1. BaRh2As in R-3m: PBEsol lowest optical phonon at the zone centre (negative if imaginary) 56.74 cm⁻¹, resistivity from phonons at 300 K (in the basal plane) 23.90 μΩ cm, resistivity from phonons at 300 K (along c) 76.50 μΩ cm, electron-phonon coupling constant λ 0.354, electrons' mean free path at 300 K 6.543 nm
2. scheelite-type YAsO₄: r2SCAN+rVV10 bulk modulus 165 GPa; vs measured: bulk modulus = 149 GPa (powder, 295 K, synchrotron XRD in a diamond-anvil cell)
3. CdGeN2 in Pna21: the study of doping limits (r2SCAN, against HSE06's band edges) p-type doping limit above the valence-band top 1.43 eV, n-type doping limit below the conduction-band bottom -1.15 eV, higher doping limit 1.43 eV
4. monoclinic Co1 Mg1 O7 P2 in C2: GW (G₀W₀@r2SCAN) theoretical band gap 5.14 eV
5. monoclinic Bi1 O8 Se2 V1 in P2₁/c: PBE (remark: it relaxed far from the starting structure) formation energy -1.33 eV/atom
6. cubic K1 Mg4 Mn6 O15 in Im3̄m: r2SCAN+U shear modulus 80.5 GPa, Young's modulus 199 GPa, Poisson ratio 0.24, density 4.14 g/cm³, hydrostatic bulk modulus 126 GPa, universal anisotropy index 0.06
7. triclinic Ba4 F17 La3 in P1, Laᵢ: r2SCAN with HSE06 band edges emission width at 300 K (hole capture at charge +2) 0.70 eV
8. orthorhombic Ca1 O3 Sn1 in Pnma, Nb_Sn, on 1 of 8 sublattice sites: r²SCAN substitution energy -2.41 eV
9. R-3m LiPb(11-20) on P-6m2 WC(11-20): r2SCAN+rVV10 work of separation 2.37 J/m², shortest distance across 2.07 Å, contact potential -0.988 eV
10. tetragonal Co1 Er1 Ga5 in P4/mmm: r²SCAN electrons per atom (filled shells, Er 5d) 2.6, band centre from the Fermi level (filled shells, Er 5d) -3.11 eV, electrons per atom (filled shells, Co 3d) 8.0, band centre from the Fermi level (filled shells, Co 3d) -1.85 eV, electrons per atom (filled shells, Ga 4s) 1.1, band centre from the Fermi level (filled shells, Ga 4s) -6.68 eV
11. monoclinic Nd2 O11 Te4 in C2/c: r²SCAN electrons per atom (filled shells, O 2p) 5.0, band centre from the valence band top (filled shells, O 2p) -2.47 eV
12. rhombohedral Ge2 N8 Si1 Sn3 in R3m, uniaxially strained by +0.5% along [11̄00]: PET-OMat-S (machine-learned potential) energy relative to the unstrained cell 0.290 meV/atom, uniaxial stress, positive in tension 1.637 GPa
13. orthorhombic La3 Lu1 Se6 in Pnnm: r2SCAN+rVV10 lattice constant a 14.684 Å, lattice constant b 17.660 Å, lattice constant c 4.166 Å; vs measured: a = 14.62, b = 17.574, c = 4.154 Å (193 K, diffraction, on the paper's own axes)
14. trigonal C1 Ga1 Ti1 V1 in P3̄m1: r²SCAN states at the Fermi level per eV per atom of its element (Ti 3d) 0.42, states at the Fermi level per eV per atom of its element (V 3d) 0.74, states at the Fermi level per eV per atom of its element (Ga 4s) 0.008, states at the Fermi level per eV per atom of its element (Ga 4p) 0.12, states at the Fermi level per eV per atom of its element (C 2p) 0.025
15. tetragonal Mo2 O8 Pr1 Tl1 in P4/nnc, (201) surface, terminated by O (out of Mo₂O₂) over O, half a plane of Mo₂O₂, O, TlPrO₂, O, O, Mo₂O (out of Mo₂O₂) and O: r²SCAN outer atoms move out from slab middle (O) 0.09 Å
16. monoclinic La2 Pd1 Pt1 in P2₁/m: r²SCAN states at the Fermi level 0.72 per eV per atom
17. tetragonal Au4 Mg3 Zn1 in P4/mmm, (110) surface, 4.6 Å thick film: PBEsol work function 4.11 eV
18. double perovskite Nd₂NiMnO₆: r2SCAN+U quadrupole coupling size (Mn) 3.43 MHz, highest NQR line (Mn) 0.959 MHz
19. tetragonal Mg2 Rh9 Zn1 in P4/mmm: r²SCAN unscreened plasma energy of free electrons 5.26 eV, least unscreened plasma energy over polarisations 5.05 eV, lowest plasmon 20.23 eV, plasmonic quality −ε1/ε2 at 633 nm 1.1, sunlight absorbed by an opaque piece 23 %, daylight through a 10 nm film 17 %
20. hexagonal In3 Ni1 Rh2 Y3 in P6̄2m: r²SCAN field gradient Vzz (Y) -3.43 ×10²¹ V/m², field gradient's asymmetry (Y) 0.80, field gradient Vzz (Ni) 2.28 ×10²¹ V/m², field gradient's asymmetry (Ni) 0.00, quadrupole coupling size (Ni) 8.95 MHz, highest NQR line (Ni) 4.47 MHz
21. monoclinic Bi4 O9 Zn1 in P2/c: r²SCAN mean Bader basin volume (Bi) 16.0 Å³, mean Bader basin volume (Zn) 10.4 Å³, mean Bader basin volume (O) 14.1 Å³
22. monoclinic Au3 Ga8 Sr3 in C2/m: r²SCAN permittivity at 633 nm (ε1) -12, permittivity at 633 nm (ε2) 22
23. Mg4NiRh in P4/mmm: r²SCAN reflectance (450 nm) 54 %, reflectance (550 nm) 49 %, reflectance (633 nm) 55 %, reflectance (650 nm) 58 %
24. orthorhombic Nb1 O4 V1 in Pmc2₁: HSE06 net magnetic moment 0.33 μB/atom
25. Sr6Co(CN2)2N3 in P21212: r²SCAN percent change of axes for 1 percent of volume (a) 0.26, percent change of axes for 1 percent of volume (b) 0.38, percent change of axes for 1 percent of volume (c) 0.37
26. orthorhombic Au2 Cs1 O2 Rb1 in Amm2: r2SCAN+rVV10 shifted to the HSE06 gap theoretical onset above band gap 0.15 eV, direct absorption at 589 nm 0.00 per μm, efficiency of an ideal solar cell 0.5 μm thick by direct absorption 11.6 %
27. polar orthorhombic HfO₂ in Pca2₁, Y_Hf-Al_Hf pair: PBE0 binding energy (positive if they attract) (Al_Hf(0) + Y_Hf(0) → Al_Hf–Y_Hf(0)) 1.35 eV, binding energy (positive if they attract) (Al_Hf(-1) + Y_Hf(-1) → Al_Hf–Y_Hf(-2)) 0.00 eV
28. RbGaAl2Cl8 in R-3: r2SCAN+rVV10 mean electron effective mass 0.76 m_e
29. rhombohedral C3 V5 Zn2 in R3̄m: r²SCAN resistivity times mean free path along worst axis 39.5 ×10⁻¹⁶ Ω m²
30. Bi2Ir2O7 in Fd-3m, (110) surface: r²SCAN surface energy 1.31 J/m2
31. rhombohedral Al4 As8 Ga3 In1 in R3m: PBEsol volume 23.4 Å³/atom
32. triclinic C₁₂H₁₈MoS₆ in P1̄: r2SCAN+rVV10 energy above hull 113 meV/atom, cohesive energy 4.42 eV/atom, density 1.78 g/cm³